Simulation summary

Compound; Space group; System; Theory; Remark; Calculated band gap [eV]; experiment
Ce5AmN6; C2/m; -; r²SCAN; -; 0.00; -
Cr2C; Pnnm; -; PBEsol+DMFT; -; 0.00; -
elemental sulfur; P2₁/c; external pressure of 8 GPa; B1WC; -; 2.74; S (orthorhombic, Fddd) at ambient pressure: band gap 2.6 eV
Cs2TlCl5; I4mm; -0.75% uniaxial strain along [110]; r2SCAN0; -; 4.48; -
PtSe₂Br₆; P-1; -; HSE06; -; 2.42; -
LaNiO₃; R-3; -; HSE06; -; 2.26; LaNiO3 (R-3c): band gap 0 eV (a metal, no gap)
Gd2YMn4Sn4; Immm; -; HSE06; not the ground state; 0.00; -
RaSr₇Ta₃₂O₈₈; P312; -; r²SCAN; -; 4.03; -
In₂TeS₄; I4/m; -; HSE06+D3; -; 2.43; -
BaYSe₂F; P4/mmm; -; rMGGAC; -; 2.35; -
magnesium boronitride; P4/mmm; initial space group P4/mmm; DD-RSH-CAM; -; 1.87; -
Y₄NiGa; P2₁/m; -; r²SCAN; -; 0.00; -
VFeRuIr; Pmmm; -; HSE06; -; 0.00; -
NaSrRhF₆; P312; ε_biax = +0.8% in the (0001) plane; HSE06; -; 4.67; -
InGeSb; P3m1; -; vdW-DF3-opt1; -; 0.00; -
MoH₃F₃; R3m; external pressure of 8 GPa; DD-RSH-CAM; -; 5.78; -